First-principles data

Calculations on Rb2KLiBr4 [Imma] with r2SCAN+rVV10 yield a calculated energy band gap of 4.73 eV.
Calculations on MnCuAl$_{2}$ [#123] with DFT (r2SCAN) yield a calculated energy band gap of 0.00 eV.
Calculations on MgSnTeO$_{6}$ [#163] with hybrid DFT (HSE06) yield a calculated energy band gap of 3.12 eV.
With hybrid DFT (HSE06), we obtain for KLiLu$_{2}$O$_{4}$ [#164] a calculated energy band gap of 4.74 eV.
Calculations on Co3Rh4O12 [Im-3] with hybrid DFT (HSE06) yield a calculated energy band gap of 0.00 eV.
With hybrid DFT (HSE06), we obtain for LiCa2IO6 [R-3] a calculated energy band gap of 5.03 eV.
Calculations on Y5Si2O12 [C2/m] with HSEsol yield a calculated energy band gap of 0.00 eV.
With PBE0, we obtain for Li$_{2}$AcAlSe$_{3}$S [#8] a calculated energy band gap of 3.76 eV.
With hybrid DFT (HSE06), we obtain for Ti2V4C3S3 [C2/c] a calculated energy band gap of 0.41 eV.
With r2SCANh, we obtain for Bi2MgSnO6 [R3] a calculated energy band gap of 4.28 eV.
With r2SCAN+rVV10, we obtain for Sr$_{2}$ZnBi$_{2}$ [#72] a calculated energy band gap of 0.00 eV.
With DFT-LDA, we obtain for Mn3Pt [Pm-3n] (spins 120° order) a calculated energy band gap of 0.00 eV. Measurements on Mn3Pt (cubic L1_2, Pm-3m) find a band gap of 0 eV (metallic, no gap).
Calculations on Tl3USn2S6 [C2/m] with r2SCAN+rVV10 yield a calculated energy band gap of 1.12 eV.
With hybrid DFT (HSE06), we obtain for praseodymium indate perovskite (remark: 4f levels left out) a calculated energy band gap of 4.21 eV.
With DD-r2SCANH, we obtain for RbAcS$_{2}$ [#194] a calculated energy band gap of 4.71 eV.
With hybrid DFT (HSE06), we obtain for RbCdRhCl$_{6}$ [#149] a calculated energy band gap of 3.65 eV.
With r2SCAN+rVV10, we obtain for C$_{16}$H$_{34}$N$_{6}$O$_{4}$S$_{2}$ [#2] a calculated energy band gap of 3.32 eV.
With hybrid DFT (HSE06), we obtain for KCu3F8 [C2/m] a calculated energy band gap of 2.66 eV.
Calculations on RbBa$_{2}$TlI$_{6}$ [#146] with DFT (r2SCAN) yield a calculated energy band gap of 4.37 eV.
Calculations on ordered GaSb$_{0.875}$P$_{0.125}$ [#216] with DFT (r2SCAN) yield a calculated energy band gap of 0.00 eV.
Calculations on Ag$_{3}$InF$_{7}$ [#8] with DFT (r2SCAN) yield a calculated energy band gap of 0.00 eV.
With DFT (r2SCAN), we obtain for AgCuSe2 [P21/c] a calculated energy band gap of 0.23 eV.
With RS-DDH, we obtain for TlInF$_{6}$ [#148] (at the lattice parameters of TlGaF$_{6}$) a calculated energy band gap of 6.50 eV.
Calculations on Cr$_{4}$Zn$_{2}$CAs [#164] with PBEsol+SOC yield a calculated energy band gap of 0.00 eV.